DFT results

V<sub>2</sub>Mn<sub>2</sub>MgO<sub>8</sub> [Amm2, orthorhombic] was studied in r²SCAN+U, where its magnetization M equals 0.00 μB/atom. Within DFT-HSE06, Al<sub>3</sub>VZr<sub>2</sub> [R-3m, rhombohedral] (magnetic moments reversed on every other (10-11) plane) is found to have a magnetization M of 0.00 μB/atom. MgZn7Se8 [F-43m] was studied in DFT-HSE06, where its magnetization M equals 0.00 μB/atom. Within DFT-r2SCAN, In2GeTe3 [Imm2] is found to have a magnetization M of 0.00 μB/atom. Ca2La5Si2 [Cmce] was studied in DFT-r2SCAN, where its magnetization M equals 0.00 μB/atom. Within DFT-r2SCAN, AmLiSiO<sub>4</sub> [P2<sub>1</sub>/c, monoclinic] is found to have a magnetization M of 0.00 μB/atom. Within DFT-PBEsol, MnNiIrSn [Pmmm] is found to have a magnetization M of 1.01 μB/atom. Within DFT-r2SCAN, Ti3P2Se [P63/mmc] is found to have a magnetization M of 0.00 μB/atom. In<sub>2</sub>Mg<sub>3</sub>Se<sub>6</sub> [C2/m, monoclinic] was studied in DFT-r2SCAN, where its magnetization M equals 0.00 μB/atom. Os<sub>2</sub>Lu<sub>5</sub>O<sub>12</sub> [C2/m, monoclinic] was studied in DFT-r2SCAN, where its magnetization M equals 0.00 μB/atom. B8 BeSe was studied in DFT-r2SCAN, where its magnetization M equals 0.00 μB/atom. LiCrUS4 [Imma] was studied in DFT-r2SCAN, where its magnetization M equals 0.71 μB/atom. Within DFT (LDA), MnLaSiN [P4/nmm, tetragonal] (-3.6% [001] uniaxial strain, lateral dimensions fixed) is found to have a magnetization M of 0.26 μB/atom. Within N12, Ir<sub>2</sub>VTaO<sub>8</sub> [Immm, orthorhombic] ((001)-plane biaxial strain: +0.5%) is found to have a magnetization M of 0.00 μB/atom. Within DFT-r2SCAN, CoUAs<sub>2</sub> [P4/nmm, tetragonal] is found to have a magnetization M of 0.14 μB/atom. Experimentally, CoUAs2 (P4/nmm) has a saturation moment per atom of 0.45 μB. Na3Pu3SbSe8 [R-3m] was studied in r²SCAN+rVV10, where its magnetization M equals 0.93 μB/atom.